crystal; space group; case; theory; remark; result; measured
SrHCl; P4/nmm, No. 129; -; r2SCAN; -; "K/G 1.63; longitudinal speed of sound 4.70 km/s; transverse sound velocity 2.73 km/s; average sound velocity 3.03 km/s; Debye temperature TD 335 K; κ_min 0.78 W/m-K"; -
In₂Te₅; I4/m, No. 87; -; r2SCAN+rVV10 shifted to the HSE06 gap; -; "n⊥c (λ = 589 nm) 5.31; index of refraction for c-polarized light (589 nm) 3.79"; -
MnTa₂O₆; C2/m, No. 12; -; r2SCAN; -; cell volume per atom 12.7 Å3/atom; MnTa2O6 (Pbcn): volume 11.71 Å³/atom (diffraction)
CsLiCdO₂; P3m1, No. 156; -; r2SCAN; -; "calculated density 5.572 g/cm3; mean NN distance 2.336 Å; lattice parameter along the a axis 3.649 Å; unit-cell edge length c 7.347 Å; average of the 9 shortest interatomic distances from the Cs site 3.132 Å"; -
Y₂Pd₂In₃; C2/m, No. 12; -; r2SCAN; -; "width of the hyperbolic frequency range 0.00 eV; mean ε2 over 800–2500 nm (interband only, no Drude term) 40"; -
Sn₅SSe₉; P3m1, No. 156; -; LDA; doubtful: it includes the strain energy of another functional's geometry; ΔEf -0.36 eV atom⁻¹; -
Zr2TiO6; P42/mnm; La on Zr's site; the study of a defect (r2SCAN, against HSE06's band edges); -; defect formation energy (DFE) with EF at the center of the band gap, under defect-favoring growth conditions 1.53 eV; -
NbNiAl; Imma, No. 74; (101) surface; r2SCAN; -; γ_surf 2.53 J/m2; -
C₂₂H₂₄S₂; P1̄, No. 2; at 2 GPa; vdW-DF3-opt1; -; calculated band gap 2.51 eV; -
zinc-blende GaP; F-43m; P on Ga's site, in the growth that favours it most; r2SCAN with HSE06 band edges; -; formation energy for EF in the middle of the band gap 1.95 eV; -
Zr₄MoAl₃; P4/mmm, No. 123; -; r2SCAN; -; "reflectance at 450 nm 55 %; reflectance at 550 nm 58 %; reflectance at 633 nm 55 %; reflectance at 650 nm 55 %"; -
ThOSe; P4/nmm, No. 129; missing Se atom; r2SCAN with HSE06 band edges; further charges may be stable; "charge-state transition level (2+/1+) referenced to the VBM 1.52 eV; charge-state transition level (2+/1+) under the CBM 0.09 eV"; -